Computed values

Co4BP3 [Pm] by DFT (r2SCAN) → colour parameter L* 76, CIE a* -2, b* 5, CIE 1976 a,b chroma 5
Co3B7O13I [R3c] by r2SCAN+U → rigidity modulus 99.3 GPa, Young's modulus (Y) 245 GPa, transverse contraction ratio 0.24, volumetric mass density 4.33 g/cm3, hydrostatic bulk modulus 155 GPa, universal elastic anisotropy index 0.07
PdBiSbO6 [P-31c] by DFT (r2SCAN) → calculated min. direct gap (incl. SOC) 1.42 eV
Y2PO [Pmmn] by DFT (r2SCAN) → average QTAIM charge of Y 1.82 e, average QTAIM charge of P -2.17 e, average QTAIM charge of O -1.46 e
TlCdN3O6 [R3] by hybrid DFT (HSE06) → high-frequency relative permittivity 3.08, refractive index 1.75, Δn 0.001, sub-gap reflectivity R 0.075, α_e 15.0 Å³ per formula unit
CsFeO2 [P21] by DFT (r2SCAN) → magnetic moment per atom 0.00 μ_B/atom
V2Ca2BaO8 [R-3], conduction-band electrons by HSE06 with spin–orbit coupling (remark: The electrons are so heavy that they may hop rather than move in bands, which the calculation assumes) → Seebeck coefficient (1e+18 cm⁻³ doping, 300 K) -768 μV K⁻¹, Seebeck coefficient (1e+19 cm⁻³ doping, 300 K) -569 μV K⁻¹, Seebeck coefficient (1e+20 cm⁻³ doping, 300 K) -371 μV K⁻¹, Seebeck coefficient (1e+21 cm⁻³ doping, 300 K) -174 μV K⁻¹
VSi [P2_13] by DFT (r2SCAN) → volume per atom 13.1 Å³ per atom
V2FeAg2RbO8 [P-3], absolute temperature 300 K by r2SCAN+U → lattice thermal conductivity κ_L 1.7 W/mK, isotope-pure lattice thermal conductivity (LTC) 1.7 W/mK, phonon thermal conductivity κ_ph in grains of size 100 nm 1.4 W/mK, phononic thermal diffusivity 0.71 mm²/s, ρc_v 2.38 MJ/(m³ K), anharmonic linewidth/frequency (heat-capacity-weighted, %) 4.6
TiSi2O6 [C2/c] by hybrid DFT (HSE06) → volume per atom 11.7 Å³ per atom
Zn4ZrBa [P6/mmm] by DFT (r2SCAN) → ħω_p (intraband, unscreened) 3.07 eV, minimum unscreened plasma energy over polarizations 1.72 eV, energy of the lowest plasmon mode 11.33 eV, solar absorptance of an opaque sample 47 %, daylight transmittance of a 10 nm film 25 %, spectral width of the indefinite-permittivity range 0.00 eV
ordered Mg0.5Zn0.5O [P-3m1], pressure: 20 GPa by PET-OMat-S+D3(BJ) (machine-learned potential) → volume per atom 8.8 Å³ per atom
ReCs2O3Cl3 [Pnma] by hybrid DFT (HSE06) → calculated direct gap E_g^dir 3.59 eV, calculated band-gap energy (incl. SOC) 3.49 eV, calculated min. direct gap (incl. SOC) 3.49 eV
tungstenite (WS2) [P6_3/mmc], vacancy–molybdenum defect pair (VW–MoW) by hybrid DFT (HSE06) (remark: shallow levels aren't counted) → highest stable charge state q_max 0 e
Ba3AsPS8 [P3m1] by DFT-PBEsol → highest zone-center phonon frequency of the computed cell 579.8 cm-1, median optical transition energy 5.734 eV
amorphous Si54Mg29La11K6 oxide by r2SCAN+rVV10 (remark: a learned potential made the glass) → high-frequency dielectric constant 2.58, static dielectric constant 7.57
ZnGa2Se2S2 [C2], holes by HSE06 with spin–orbit coupling → Seebeck coefficient (1e+18 cm⁻³ doping, 300 K) 480 μV K⁻¹, Seebeck coefficient (1e+19 cm⁻³ doping, 300 K) 288 μV K⁻¹, Seebeck coefficient (1e+20 cm⁻³ doping, 300 K) 136 μV K⁻¹, Seebeck coefficient (1e+21 cm⁻³ doping, 300 K) 73 μV K⁻¹
SnTi2Pb3O9 [Cm], -1.5% [001] uniaxial strain by AM05 → calculated electronic band gap 2.30 eV
CrMn3S8 [R-3m] by r2SCAN+rVV10 → manganese electric field gradient (V_zz) -1.61 ×10²¹ V/m², quadrupole asymmetry parameter for manganese 0.55, Mn quadrupolar coupling constant C_Q (absolute value) 12.8 MHz, highest Mn NQR frequency 3.66 MHz, chromium electric field gradient (V_zz) 1.87 ×10²¹ V/m², quadrupole asymmetry parameter for chromium 0.96
ordered LiI0.25Cl0.25Br0.5 [I-4] by HLE16 → orientationally averaged electronic relative permittivity ε_r,∞ 2.334, long-wavelength refractive index n_∞ averaged over polarisation directions 1.528, optical birefringence (extraordinary minus ordinary) -0.001
ordered CuGaSe1.5S0.5 [C2], pressure: 4 GPa by DFT (LDA) → volume per atom 19.4 Å³ per atom
FeTi2O2(PO4)2 [P21/c] by r2SCAN+U → energy above the convex hull 0.0 meV atom⁻¹, volumetric mass density 3.54 g/cm3
CsInCl3 [Fm-3m] by WC → calculated minimum vertical band gap 1.833 eV [measured: CsInCl3 (charge-ordered distorted double perovskite, I4/m): optical gap = 3.0 eV (300 K, optical absorbance)]
Ta6AgAu [Pm-3] by DFT (r2SCAN) → volumetric mass density 16.31 g/cm3, E_compound − E_competing phases 163 meV atom⁻¹, cohesive energy of the solid 6.66 eV per atom, N(E_F) 1.55 per eV per atom